Simulation summary

## Ba2InSbO6 (Fm-3m)
r²SCAN results
linear pressure coefficient of Eg: 79.3 meV/GPa
theoretical volume deformation potential of the band gap aV: -11.9 eV
theoretical V(∂Eg^dir/∂V): -11.9 eV
modulus of hydrostatic compression: 149 GPa

## CdCuOS (P4/nmm), -1.5% biaxial strain in the (100) plane
optB88-vdW results
DOS within ~0.2 eV of EF: 0.366 states/eV per atom
mean in-plane stress (negative in compression): -0.833 GPa

## TlGe3TaO9 (P-6c2)
r²SCAN results
remark: signs depend on the cell's orientation
ionic part of the EO coefficient r22: -5.19 pm/V

## Lu4O12Zr3 (No. 1)
r²SCAN results
strongest IR peak position: 369 1/cm
maximum IR mode intensity: 2186 km/mol
sum of infrared (IR) band intensities: 18831 km/mol
highest polar LO phonon frequency: 725 1/cm

## rhombohedral Ni3Se2 (R32)
r²SCAN results
Ni 3d PDOS at EF (states/eV/Ni atom): 0.52
Se 4p PDOS at EF (states/eV/Se atom): 0.23

## ClGdH2 (No. 166)
r2SCAN+rVV10 shifted to the HSE06 gap results
zero-frequency electronic refractive index: 2.16
clamped-ion dielectric permittivity ε(∞): 4.67
589 nm refractive index: 2.27
long-wavelength birefringence: 0.166
birefringence at 589 nm: 0.220
photon energy hν at the 1 per micron onset of direct absorption: 2.91 eV

## K2Zn4Mn2Si4O15 (Imm2)
r2SCAN+U results
gravimetric heat capacity at constant volume (298 K): 0.605 J/(g K)

## Pmc21 InGaN2(010) [wurtzite (10-10)] on R-3m RbTmO2(10-14)
r2SCAN+rVV10 results
work per unit area to separate the interface into two free surfaces: 0.99 J m-2
shortest interfacial contact distance: 1.96 Å
interface dipole barrier: 3.12 eV

## B4TiZr (No. 191)
r²SCAN results
average QTAIM charge of Zr: 1.58 e
average QTAIM charge of Ti: 1.56 e
average QTAIM charge of B: -0.79 e

## film of Au (001) on baddeleyite-structured ZrO2 (111)
r2SCAN+rVV10 results
remark: this method failed a lab check: a work of adhesion's change between two substrates
reversible work per unit area to separate the interface into two free surfaces: 0.730 J m-2
metal–substrate work of adhesion Wa (not exceeding 2σ_metal): 0.730 J m-2
equilibrium contact angle: 118 °

## Ac2AlFeO6 (No. 225)
r2SCAN+U results
enthalpy of formation: -3.26 eV/atom

## Ge2LaPtRh (No. 129)
r²SCAN results
remark: metallic, and in good metals electrons carry most of the heat
B/G: 2.43
vl: 4.62 km s⁻¹
transverse wave speed cT: 2.38 km s⁻¹
Debye sound velocity vD: 2.67 km s⁻¹
Debye temperature: 298 K
minimum lattice thermal conductivity: 0.73 W/(m K)

## CaF6Pd (No. 148)
r²SCAN results
enthalpy of formation: -2.53 eV/atom

## B2Ir2Zn (No. 139), (101) facet, terminated by a half layer of Zn over B
r²SCAN results
vacuum work function: 4.72 eV

## perovskite CrNdO3
r2SCAN+U results
largest sphere-integrated spin magnetic moment (4f moments omitted): 2.38 μB
average spin splitting within 1 eV below the valence band maximum: 0.017 eV
avg. spin splitting (CBM to CBM + 1 eV): 0.010 eV
stabilization energy of the best altermagnetic state over the best competing magnetic state: 7.2 meV per magnetic atom

## Ag3F7Ir (No. 8)
PBEsol+U results
remark: without LO-TO splitting
top zone-centre optical mode: 577 1/cm

## BeCdSe2 (No. 26), at a temperature of 600 K
r²SCAN results
ω at 50% κph accumulation: 35 1/cm
ω at 90% κph accumulation: 117 1/cm

## Ir2LaZr2 (No. 139)
r²SCAN results
compression modulus: 132 GPa

## TiNiRhPd (Pmmm)
r²SCAN results
elastic tensor component C11: 314 GPa
elastic tensor component C12: 181 GPa
elastic tensor component C13: 161 GPa
elastic tensor component C22: 317 GPa
elastic tensor component C23: 154 GPa
elastic tensor component C33: 317 GPa

## C5H9Cl5MoNO2 (No. 4)
r2SCAN+rVV10 results
energy above the ground-state hull: 144 meV per atom
cohesive energy per atom: 4.21 eV/atom
crystal density: 2.17 g/cm³

## Ba2O6VY (No. 225), at a temperature of 300 K
r²SCAN results
cutoff frequency for 50% of the phonon heat transport in 100 nm grains: 140 1/cm
cutoff frequency for 90% of the phonon heat transport in 100 nm grains: 226 1/cm

## V3AlC (Pnma)
r²SCAN results
net magnetic moment μ: 0.00 Bohr magnetons per atom

## Cl6KPuV (No. 163)
r2SCAN+U+rVV10 results
mean atomic volume: 29.1 Å^3/atom

## CaO5Sr4 (No. 87), Ca monovacancy
HSE06 results
(−/2−) thermodynamic transition level above the valence band edge: 0.72 eV
(−/2−) thermodynamic transition level below the conduction band edge: 4.17 eV

## Cd4SnSiO8 (P2/m)
HSE06@PBE results
theoretical direct band gap: 2.264 eV

## BiMg4Ni (No. 15)
r²SCAN results
crystal density: 4.52 g/cm³
energy above the convex hull of competing phases: 42 meV per atom
cohesive energy per atom: 2.45 eV/atom
DOS at EF: 0.37 per eV per atom

## MoO5V (No. 1)
HSE06 results
theoretical direct band gap: 2.01 eV
experiment: MoO5V (P4/n): optical gap = 0.9 eV (direct allowed extrapolation, lower of two edges, photoacoustic spectroscopy)

## B4Cu2Mn (No. 71)
MACE-MPA-0 (machine-learned potential) results
remark: doubtful: it relaxed to a cell whose proportions differ from the given one's by over 8%
enthalpy of formation: 0.07 eV/atom

## BIn2OSc6 (No. 225)
r²SCAN results
Sc 3d PDOS at EF (states/eV/Sc atom): 0.63
In 5s PDOS at EF (states/eV/In atom): 0.001
In 5p PDOS at EF (states/eV/In atom): 0.012
B 2p PDOS at EF (states/eV/B atom): 0.029
O 2p PDOS at EF (states/eV/O atom): 0.014

## FeMo2O8Rb (No. 164)
r2SCAN+U results
largest on-site spin moment (sphere-integrated): 4.05 μB
experiment: FeMo2O8Rb (P-3): ordered moment = 3.9 μB (for Fe)

## HfHo3Rb3S8 (No. 166)
HSE06 results
remark: 4f levels left out
theoretical bandgap energy: 2.85 eV

## W6Fe6C (Fd-3m)
r2SCAN + spin-orbit coupling results
spin magnetisation: 0.98 T